Q: What does r2SCAN with HSE06 band edges give for F on S's site in Zn3BeS4 (I-42m)?
A: The transition level above valence band (+1/-1) is 2.49 eV and the transition level below conduction band (+1/-1) is 1.51 eV.

Q: What does r²SCAN give for Zr$_{3}$GeC$_{2}$ (No. 194)?
A: The wavelength (dip in reflectance) is 440 nm and the reflectance (dip in reflectance) is 44 %.

Task: estimate the r2SCAN+rVV10 result for ordered In$_{0.5}$Al$_{0.5}$S (No. 12).
Answer: hole mass (at 2° from the normal to the bc plane) 0.21 m_e, hole mass (at 2° from c) 0.38 m_e and hole mass (along b) 1.7 m_e

Task: estimate the r²SCAN result for BaNb$_{2}$O$_{6}$ (barium metaniobate) (No. 162).
Answer: calculated band gap 3.86 eV
Experiment gives BaNb2O6 (C2221) a band gap of 3.77 eV (powder, diffuse reflectance).

Task: estimate the r²SCAN result for CaPd$_{2}$In$_{7}$ (No. 139).
Answer: permittivity at 633 nm (ε1) -15 and permittivity at 633 nm (ε2) 22

Q: What does r2SCAN+rVV10 give for Cs$_{2}$Mn$_{3}$S$_{4}$ (No. 21)?
A: The calculated least direct gap is 2.26 eV.

Q: What does r²SCAN give for LaCrSi$_{2}$ (No. 63)?
A: The resistivity times mean free path along worst axis is 70.4 ×10⁻¹⁶ Ω m².

Q: What does r2SCAN+U+rVV10 give for Cs2MnBr5 (P4/mmm)?
A: The electrons per atom (filled shells, Cs 5p) is 6.0, the band centre from the valence band top (filled shells, Cs 5p) is -6.87 eV, the electrons per atom (filled shells, Mn 3d) is 5.1, the band centre from the valence band top (filled shells, Mn 3d) is -3.72 eV, the electrons per atom (filled shells, Br 4p) is 5.6 and the band centre from the valence band top (filled shells, Br 4p) is -1.53 eV.

Task: estimate the r²SCAN result for BaCoIrP$_{2}$ (No. 119).
Answer: bulk modulus 103 GPa

Task: estimate the r²SCAN result for Zr4Os2N (Fd-3m).
Answer: nearest neighbours (Zr–N) 2.31 Å and nearest neighbours (Zr–Os) 2.70 Å

Task: estimate the r2SCAN+rVV10 shifted to the HSE06 gap result for C5H8N4O (P21/c).
Answer: refractive index at long wavelengths 1.69, electronic permittivity 2.85, refractive index at 589 nm 1.72, birefringence at long wavelengths 0.299, birefringence at 589 nm 0.322 and Abbe number 32

Q: What does r2SCAN with HSE06 band edges give for an O interstitial ($\mathrm{O_{i}}$) in AgBi$_{3}$O$_{2}$(PO$_{4}$)$_{2}$ (No. 1) (in equilibrium with the phases into which the crystal would decompose)?
A: The formation energy with Fermi level at valence band top (charge -1) is 3.60 eV and the formation energy with Fermi level at valence band top (charge -2) is 5.21 eV.

Task: estimate the DD-RSH-CAM result for S on N's site in SrBe2N2 (I4/mcm).
Answer: transition level above valence band (+1/0) 3.80 eV and transition level below conduction band (+1/0) 0.04 eV

Q: What does r²SCAN give for Hf$_{6}$MnGe$_{2}$ (No. 189)?
A: The field gradient Vzz (Mn) is 3.34 ×10²¹ V/m², the field gradient's asymmetry (Mn) is 0.00, the quadrupole coupling size (Mn) is 26.6 MHz, the highest NQR line (Mn) is 7.99 MHz, the field gradient Vzz (Ge) is 2.69 ×10²¹ V/m² and the field gradient's asymmetry (Ge) is 0.00.

Task: estimate the r2SCAN+rVV10 result for AgGaTe$_{2}$ (silver gallium ditelluride) (No. 115).
Answer: states at Fermi level with spin-orbit coupling 0.006 per eV per atom

Task: estimate the r²SCAN result for La$_{3}$Ga$_{2}$AlO$_{9}$ (No. 164).
Answer: energy above hull 27 meV/atom, cohesive energy 6.26 eV/atom and density 7.07 g/cm³